Computed values

In experiments on Zr2Si (I4/mcm), the volume is 19.39 Å³/atom (diffraction).
Task: estimate the mBEEF result for dizirconium silicide (Zr$_{2}$Si) (space group I4/mcm, #140).
Answer: volume 19 Å³ per atom